1. orthorhombic AlBN₂ in Pmc2₁, no. 26, +1% biaxial strain in the (001) plane: r2SCANh computed smallest direct gap 5.867 eV
2. Ba2RhNbO6 in Fm-3m: r2SCAN + SOC r2SCAN-calculated gap including spin-orbit effects 1.31 eV
3. tetragonal Ta-V-Co compound TaV₂Co₅ in I4/mmm, no. 139: DFT-r2SCAN minimum vanadium–cobalt bond distance d_min 2.44 Å, NN Co–Co separation 2.55 Å, minimum tantalum–cobalt bond distance d_min 2.55 Å
4. triclinic Sr₂CrN₃ (strontium chromium nitride) in P1̄, no. 2, (001) surface, terminated by N over Sr: DFT-r2SCAN outward displacement of the outermost N atoms relative to the slab centre -0.07 Å
5. orthorhombic Ba₂Bi₂O₇ (barium bismuth oxide) in Imma, no. 74: DFT-HSE06 computed E_g 1.56 eV
6. tetragonal Mg-V-Ru compound MgVRu₂ in P4/mmm, no. 123: DFT-r2SCAN volume per atom 14.1 Å³/atom
7. rhombohedral SnGe₃Se₂Te₂ in R3m, no. 160: rVV10 volume per atom 28.1 Å³/atom
8. orthorhombic Cu₂ZnGeSe₂S₂ in Pmn2₁, no. 31: DFT-r2SCAN computed E_g 0.60 eV [experiment: Cu2ZnGeSe2S2 (alloy, I-4): band gap = 1.69 eV (film, external quantum efficiency edge)]
9. tetragonal ScTaGe (scandium tantalum germanide) in P4/nmm, no. 129: DFT-r2SCAN minimum tantalum–germanium bond distance d_min 2.77 Å, minimum scandium–germanium bond distance d_min 2.84 Å
10. monoclinic Zr-Au-Al compound Zr₃Au₂Al₄ in C2/m, no. 12: DFT-r2SCAN incompressibility 129 GPa
11. PaS3 in P21/m: r2SCAN+rVV10 spontaneous magnetization 0.042 T, spin polarization at the Fermi level 99 %
12. rhombohedral PdGaO₂ (palladium gallium oxide) in R3̄m, no. 166: DFT-HSE06 frequency of the lowest Γ-point optical mode (negative values denote imaginary frequencies) 145.1 1/cm
13. YMgCuP2 in P3m1, electrons: HSE06 + SOC (S²σ/τ)_max at T = 300 K 12 ×10¹⁰ W/(m K² s), (S²σ/τ)_max at T = 600 K 42 ×10¹⁰ W/(m K² s), (S²σ/τ)_max at T = 900 K 79 ×10¹⁰ W/(m K² s)
14. monoclinic CuCoS₂ (copper cobalt sulfide) in P2₁/m, no. 11: DFT-r2SCAN minimum copper–sulfur bond distance d_min 2.15 Å, minimum cobalt–sulfur bond distance d_min 2.24 Å
15. orthorhombic Ti-Nb-Al compound TiNbAl₆ in Cmme, no. 67: PBEsol+DMFT highest long-lived on-site d-electron moment in the paramagnetic (PM) phase 0.157 μ_B, largest instantaneous d-shell magnetic moment 1.720 μ_B, quasiparticle mass renormalization 1.123
16. rhombohedral Sr-La-Zn compound Sr₂LaZn₉ in R3̄m, no. 166: DFT-r2SCAN volume per atom 19.9 Å³/atom